| formula | space group | case | measured | theory | remark | vacuum work function [eV] |
|---|---|---|---|---|---|---|
| Pd$_{2}$SrGe$_{2}$ | I4/mmm, no. 139 | (101) face, Sr-terminated, with Pd beneath | - | r2SCAN | - | 2.04 |
| Ga$_{2}$Ru$_{2}$Th | Fddd, no. 70 | (111) face | - | r2SCAN | - | 3.46 |
| HfTi2C2 | R-3m | (11-20) surface, 4.7 Å film | - | PBEsol | - | 3.39 |
| GaCr$_{2}$N | R3m, no. 160 | (11$\bar{2}$0) face, 8.5 Å slab | - | HSE06 | doubtful | 4.12 |
| Mg2Ni3Ga | R-3m | (0001) surface, ending in Mg over 3 Ni | - | r2SCAN | - | 3.25 |
| Au$_{5}$Cu$_{2}$Ni | P4/mmm, no. 123 | (111) face, ISPIN = 1 | - | r2SCAN | - | 4.88 |
| Sc4Pd2AuIn | R-3m | (11-20) surface, 4.7 Å film | - | HSE06 | - | 3.60 |
| Ta2Be | I4/mcm | (211) surface | - | r2SCAN | - | 4.53 |
| CoPd5Ge3 | Amm2 | (010) surface | - | r2SCAN | - | 4.68 |
| Rh | - | (0001) film, with a thickness of about 13 Å | - | HSE06 | - | 4.88 |
| AuBaGe | P6$_{3}$/mmc, no. 194 | (10$\bar{1}$3) face | - | r2SCAN | - | 2.88 |
| MoV$_{4}$ | R$\bar{3}$m, no. 166 | (0001) face, 13.0 Å slab | - | r2SCAN+SOC | - | 3.80 |
| TiBi$_{3}$O$_{7}$ | C222$_{1}$, no. 20 | (001) face, Bi$_{2}$O$_{3}$-terminated, with 2 O beneath | - | r2SCAN | - | 4.39 |
| Ga$_{2}$Hf$_{9}$MgSb$_{4}$ | I$\bar{4}$2m, no. 121 | (100) face | - | r2SCAN+rVV10 | - | 4.20 |
| Cu$_{2}$AgRu | P3m1, no. 156 | (11$\bar{2}$0) face, 5.3 Å slab | - | PBEsol | - | 4.46 |
| Hf3N | P6322 | (0001) surface | - | r2SCAN | - | 4.50 |
| Ga$_{3}$Ni$_{4}$Y$_{2}$ | Cmce, no. 64 | (011) face, ISPIN = 1 | - | r2SCAN | - | 3.73 |
| FeRhSe2 | P-4m2 | sheet, 2 layers | - | rVV10 | - | 4.21 |
| Co2Ga2Ge | P-3m1 | (10-10) surface, ending in CoGa over CoGa | - | r2SCAN | - | 4.54 |
| Sn$_{2}$Sc$_{2}$La$_{2}$O | I4/mmm, no. 139 | (103) face, Sn-terminated, with La$_{2}$Sc beneath | - | r2SCAN | - | 3.89 |
| Cu$_{2}$La$_{3}$ | I4/mmm, no. 139 | (110) face | - | r2SCAN | - | 2.89 |
| SnCdSbAs | Cc, no. 9 | (110) face, Cd-terminated, with As beneath | - | r2SCAN+rVV10 | - | 4.88 |
| RhNb$_{3}$ | Pm$\bar{3}$n, no. 223 | (100) face, Nb$_{2}$Rh-terminated, with Nb beneath | - | r2SCAN | - | 4.31 |
| MgGa2V3O8 | C2/m | (110) surface, ending in Ga over 4 O | - | r2SCAN | - | 4.51 |
| SnInAu$_{2}$Ba | I$\bar{4}$m2, no. 119 | (100) face, 6.9 Å slab | - | PBEsol | - | 3.69 |
| PbAgNd | P6$_{3}$mc, no. 186 | (10$\bar{1}$0) face, AgPb-terminated, with 2 Nd beneath | - | r2SCAN | - | 4.29 |
| VTbB$_{4}$ | Pbam, no. 55 | (100) face, terminated by B (out of TbVB$_{2}$), with B, TbVB (out of TbVB$_{2}$) and B beneath | - | r2SCAN | - | 4.36 |
| 4Hc-TaSe2 | P63mc | (0001) surface, ending in Se over Ta | TaSe2 (P63/mmc): work function = 5.5 eV (film, 4 layers, in-situ ultraviolet photoemission) | r2SCAN+rVV10 | - | 5.53 |
| Cu$_{5}$Ge | R32, no. 155 | (01$\bar{1}$2) face | - | PBEsol | - | 4.50 |
| FeNi$_{4}$S$_{4}$ | I$\bar{4}$2m, no. 121 | (101) face | - | r2SCAN | - | 5.28 |
| Y$_{2}$Ge$_{5}$ | Pmmn, no. 59 | (112) face | - | r2SCAN | - | 3.83 |
| Ti2GaN | P63/mmc | (10-10) surface, 10.3 Å film | - | PBEsol | - | 3.91 |